First-principles data

Crystal & Space group & Case & expt. & Functional & Result \\
\hline
C15H13N3O4 & #4 & - & - & r2SCAN+rVV10 & ΔE_hull 341 meV/atom; cohesive energy 5.02 eV atom⁻¹; mass density 1.51 g cm⁻³ \\
CaS2C2O6F6 & #148 & (0001)-plane biaxial strain: +1.2% & - & rev-vdW-DF2 & average electron effective mass 0.88 m_0 \\
CaRhP & I41md & - & - & DFT-PBEsol & elastic stiffness coefficient c33 205.9 GPa; elastic stiffness coefficient c44 36.69 GPa; intraband plasma frequency ωp (isotropic average) 3.246 eV; intraband plasma frequency ωp (E ∥ ab) 3.286 eV; Drude plasma energy ħω_p along the c axis 3.164 eV; orientation-averaged ρλ product 21.63 10⁻¹⁶ Ω m² \\
TiMoTe3F & #156 & - & - & r2SCAN+rVV10 & 300 K effective density of valence-band states NV 7e+19 cm⁻³; energy separation to the next valence band of the same spin 0.00 eV; energy distance to the opposite-spin VBM 0.11 eV \\
PdV2O6 & #15 & - & - & r2SCAN+U & BTE-calculated LTC along the a axis at 300 K using r2SCAN+U 4.37 W/(m K); b-axis κL at 300 K from the phonon BTE with r2SCAN+U 2.79 W/(m K); lattice thermal conductivity along the c axis at 300 K (BTE, r2SCAN+U) 4.13 W/(m K); r2SCAN+U Boltzmann-transport lattice thermal conductivity κl along the highest-κ direction at 300 K 5.05 W/(m K); phonon mean free path at 50% cumulative lattice thermal conductivity at 300 K (BTE, r2SCAN+U) 8.1 nm; r2SCAN+U BTE mean phonon thermal conductivity at 300 K neglecting phonon-isotope scattering 3.70 W/(m K) \\
C8H8CaO8 & #2 & n-type carriers & - & HSE06 with spin–orbit coupling & thermopower at 900 K for a doping level of 1e+18 cm⁻³ -716 uV/K; thermopower at 900 K for a doping level of 1e+19 cm⁻³ -518 uV/K; thermopower at 900 K for a doping level of 1e+20 cm⁻³ -321 uV/K; thermopower at 900 K for a doping level of 1e+21 cm⁻³ -136 uV/K \\
BaAl(BO3)F2 & #190 & - & BaAl(BO3)F2 (P63/m): volume = 12.12 Å³/atom (diffraction) & DFT (r2SCAN) & V/N 12.1 Å^3/atom \\
Zr2As & #139 & +2% uniaxial strain parallel to [001] & - & mTASK & electronic density of states near the Fermi level (within about 0.2 eV) 0.490 states/eV per atom \\